formula	space group	system	theory	fractional contribution of the wave-like channel to κph at T = 300 K from the BTE using a machine-learning potential (MLP) [%]	fraction of the scattering of heat-carrying phonons arising from four-phonon (4ph) processes at 300 K in a Boltzmann transport calculation with a machine learning interatomic potential (MLIP) [%]	MFP below which phonons contribute 50% of κ_lat at 300 K (ML potential, BTE) [nm]	a-axis lattice thermal conductivity at 300 K (BTE, machine-learned potential) [W/m·K]	κph,b (300 K, MLIP + BTE) [W/m·K]	c-axis κ_lat at 300 K from Boltzmann transport with a machine-learned force field [W/m·K]	lab value
Bi2Nb3Te5	R3m	temperature: 300	Boltzmann equation in PET-MAD, on a structure that the potential relaxed and DFT didn't	2.79	2.2	95.9	4.97	4.97	5.33	-
MgAl2TiO6	No. 146	temperature: 300, grain: 20	Boltzmann equation in PET-MAD, on a structure that the potential relaxed and DFT didn't	4.14	2.9	33.2	13.31	13.31	11.40	-
ZnGa2O4	No. 227	temperature: 300	Boltzmann equation in PET-OMat, on a structure that the potential relaxed and DFT didn't	4.00	4.0	108.4	18.53	18.53	18.53	thermal conductivity 19.46 W/(m K) (polycrystal, 295 K), thermal conductivity 22.1 W/(m K) (spinel, single crystal, 298 K)